{"compound": "CsYBe2Br8", "space_group": "R-3", "method": "r²SCAN+rVV10", "distance to the next valence band [eV]": 0.00}
{"compound": "Heusler LuPd2Sn", "measured": "resistivity = 64.4 μΩ cm (polycrystal, 300 K, ac van der Pauw four-probe)", "method": "DFT (r2SCAN)", "phonon-limited resistivity at 300 K [μΩ cm]": 42.2}
{"compound": "YRh4Ge2", "space_group": "P42/mnm", "system": "(001) slab, 5.8 Å film", "method": "hybrid DFT (HSE06)", "work function [eV]": 4.44}
{"compound": "Ba4HfTi3O12", "space_group": "I4mm", "method": "DFT (r2SCAN)", "remark": "has imaginary modes", "most imaginary phonon frequency [cm-1]": -229, "highest phonon frequency [cm-1]": 795}
{"compound": "Ta4Rh5In", "space_group": "P4/mmm", "method": "TM", "remark": "doubtful: it includes the strain energy of another functional's geometry", "energy of formation [eV/atom]": -0.47}
{"compound": "AuBr", "space_group": "P42/ncm", "system": "at 300 K", "method": "r²SCAN+rVV10", "frequency below which heat is carried in 100 nm grains (50%) [cm-1]": 41, "frequency below which heat is carried in 100 nm grains (90%) [cm-1]": 169}
{"compound": "FeNi5Al4", "space_group": "P4/mmm", "method": "DFT (r2SCAN)", "states at the Fermi level per eV per atom of its element (Fe 3d)": 0.82, "states at the Fermi level per eV per atom of its element (Ni 3d)": 0.53, "states at the Fermi level per eV per atom of its element (Al 3p)": 0.24}
{"compound": "Dy4Se3", "space_group": "R-3m", "method": "phonons alone in r²SCAN, at 300 K", "mean free path of electrons at 300 K in r2SCAN [nm]": 5.0}
{"compound": "Ti2Pd2GeSi", "space_group": "Pmc21", "method": "PET-OMat-S (machine-learned potential)", "shear modulus (Hill average) [GPa]": 69.90, "Young's modulus (Hill average) [GPa]": 182.4, "Poisson's ratio (Hill average)": 0.305, "longitudinal speed of sound in a polycrystal [km/s]": 5.810, "transverse speed of sound in a polycrystal [km/s]": 3.078, "elastic Debye temperature [K]": 412.1}
{"compound": "Sc2MgSn2", "space_group": "Cmc21", "method": "hybrid DFT (HSE06)", "computed band gap [eV]": 0.00}
{"compound": "HfZrCTe", "space_group": "P-3m1", "method": "DFT (r2SCAN)", "field gradient Vzz (Hf) [×10²¹ V/m²]": 6.72, "field gradient's asymmetry (Hf)": 0.00, "quadrupole coupling size (Hf) [MHz]": 548, "highest NQR line (Hf) [MHz]": 117, "field gradient Vzz (Zr) [×10²¹ V/m²]": 3.51, "field gradient's asymmetry (Zr)": 0.00}
{"compound": "TaPt5Cu2", "space_group": "I4/mmm", "method": "DFT (r2SCAN)", "interband ε2 (0.5 eV)": 63, "interband ε2 (0.75 eV)": 45, "interband ε2 (1 eV)": 34, "interband ε2 (1.25 eV)": 39, "interband ε2 (1.5 eV)": 43, "interband ε2 (2 eV)": 31}
{"compound": "wolframite-type NiWO4(010) deposited on wolframite-type ZnWO4(010)", "method": "r²SCAN+rVV10", "work of separation [J/m²]": 1.17, "shortest distance across [Å]": 2.24, "interface dipole [eV]": 0.243}
{"compound": "Ba3Pt2Bi7", "space_group": "P2/m", "method": "r²SCAN+rVV10", "volume [Å³/atom]": 31.9}
{"compound": "LaCeCuS4", "space_group": "P21/m", "method": "DFT (r2SCAN)", "field gradient Vzz (La) [×10²¹ V/m²]": -4.43, "field gradient's asymmetry (La)": 0.11, "quadrupole coupling size (La) [MHz]": 22.1, "highest NQR line (La) [MHz]": 4.73, "field gradient Vzz (Cu) [×10²¹ V/m²]": 3.99, "field gradient's asymmetry (Cu)": 0.86}
{"compound": "V6AlGe", "space_group": "Amm2", "method": "PET-OMat-S (machine-learned potential)", "volume [Å³/atom]": 13.7}